Simulation summary

compound; space group; case; method; net magnetization [μB per atom]; measured
Mg2GeO4; Imma; -; DFT (r2SCAN); 0.00; -
tetragonal Heusler SnRh2Fe; -; -; SOGGA; 0.96; saturation moment per atom 0.925 μB
rhombohedral V3ZrO6; #148; in the ZrNb3O6 lattice; DFT (r2SCAN); 0.60; -
MnCo2B4; Immm; spins 90° spiral; DFT-PBEsol; 0.00; -
monoclinic CrPdSe4; #12; -; r2SCAN+rVV10; 0.00; -
orthorhombic Zr2N2Te; #62; -; r2SCAN+rVV10; 0.00; -
tetragonal Cu2TiMg; #123; -; DFT (r2SCAN); 0.00; -
La4Ag2N; P21/m; -; DFT (r2SCAN); 0.14; -
monoclinic GaY5Se5; #12; -; r2SCANh; 0.00; -
ThCr2Si2-type LaCo2P2; I4/mmm; at 2 GPa; DFT (r2SCAN); 0.25; LaCo2P2 (tetragonal, I4/mmm) at ambient pressure: saturation moment per atom 0.156 μB (magnetic measurement)
tetragonal Ag2EuSi2; #139; biaxially strained by +0.8% in the (110) plane; DFT (r2SCAN); 1.36; -
Cr4O3F9; P1; -; r2SCAN+U; 0.56; -
orthorhombic FeMnZr; #74; -; DFT (r2SCAN); 1.20; -
tetragonal GaPd6Mo; #123; -; DFT (r2SCAN); 0.00; -
Ca16Fe5Ti11O47; P1; -; r2SCAN+U; 0.06; -
hexagonal V3Se4Te2; #187; -; PBEsol+SOC; 0.29; -